Computed values

ordered Hf₀.₅Ti₀.₅O₂ (P2₁); r²SCAN; net magnetization: 0.00 Bohr magnetons per atom
NaLiAl₃SbTe₄ (Imm2); r2SCAN+rVV10; net magnetization: 0.00 Bohr magnetons per atom
CoPdCu₂N (P4/mmm); r²SCAN; net magnetization: 0.36 Bohr magnetons per atom
Tl4USe4 (C2/m); r2SCAN+rVV10; net magnetization: 0.22 Bohr magnetons per atom
CaNi₂Pd (R3̄m); r²SCAN; net magnetization: 0.25 Bohr magnetons per atom
Ti₄Cd₄InB₆ (P3m1); PBEsol; net magnetization: 0.00 Bohr magnetons per atom
RhZn₁₆Sn₁₅As₂₄N₈ (P1); r²SCAN; net magnetization: 0.00 Bohr magnetons per atom
La3Al5O12 (Ia-3d); r²SCAN; net magnetization: 0.00 Bohr magnetons per atom
Ti₂MoN₄ (P6₃/m); r²SCAN; net magnetization: 0.00 Bohr magnetons per atom
EuRhSiN (P4/nmm); r²SCAN; net magnetization: 0.00 Bohr magnetons per atom
Nd₃Ni₁₃B₂ (P6/mmm); LDA (remark: 4f moments left out); net magnetization: 0.04 Bohr magnetons per atom; vs experiment: Nd3Ni13B2 (phase not stated): saturation moment per atom 0.381 μB (4.2 K, at 9 T)
Zn4MnTe4Se (I-4); r2SCAN+rVV10; net magnetization: 0.00 Bohr magnetons per atom
barium monofluorophosphate (Pnma); r²SCAN; net magnetization: 0.00 Bohr magnetons per atom
ZrCrSb (Pnma), +0.8% [010] uniaxial strain; r2SCAN+rVV10; net magnetization: 0.00 Bohr magnetons per atom
AgIn₂AsSe₂ (I4̄m2); HSE06+D3; net magnetization: 0.00 Bohr magnetons per atom
Ga₅RuO₄ (P1̄); r²SCAN; net magnetization: 0.00 Bohr magnetons per atom
TaFeGe (101̄0) (P6̄2m), 10.7 Å slab; PBEsol; net magnetization: 0.27 Bohr magnetons per atom
NaYbS₂ (R3̄m); r²SCAN; net magnetization: 0.00 Bohr magnetons per atom; vs experiment: saturation moment per atom 0.4 μB (in a saturating field, in the basal plane, high-field magnetization)
Cs2Ag2PaTe4 (C222); r2SCAN+rVV10; net magnetization: 0.00 Bohr magnetons per atom
Co₂Cu₅Al (R3̄m), -1.5% [0001] uniaxial strain; PBEsol; net magnetization: 0.38 Bohr magnetons per atom
orthorhombic perovskite iron titanium trioxide; r2SCAN+U; net magnetization: 0.00 Bohr magnetons per atom
CoPt₂Ni (C2/m); HSE06; net magnetization: 1.09 Bohr magnetons per atom
WTe2 (Pmn21); revPBE (remark: it relaxed far from the starting structure); net magnetization: 0.00 Bohr magnetons per atom
Ta₃WTe₂S₆ (Imm2); rev-vdW-DF2; net magnetization: 0.00 Bohr magnetons per atom
V₈AlGe₂ (C2/m); r²SCAN; net magnetization: 0.00 Bohr magnetons per atom
CaNd6Se8 (Fm-3m); r²SCAN (remark: 4f moments left out); net magnetization: 0.00 Bohr magnetons per atom
Ni₁₅RhGe₄ (P4/mmm); r²SCAN; net magnetization: 0.26 Bohr magnetons per atom
NbNi₈ (I4/mmm); r²SCAN; net magnetization: 0.27 Bohr magnetons per atom
CoFe₂Ni₉ (P4/mmm); r²SCAN; net magnetization: 1.21 Bohr magnetons per atom
Mg₄VPd₁₅ (P4/mmm); r²SCAN; net magnetization: 0.00 Bohr magnetons per atom
CoNiB (Fdd2); r²SCAN; net magnetization: 0.15 Bohr magnetons per atom
lutetium oxide hydroxide (P2₁/m); HSE06; net magnetization: 0.00 Bohr magnetons per atom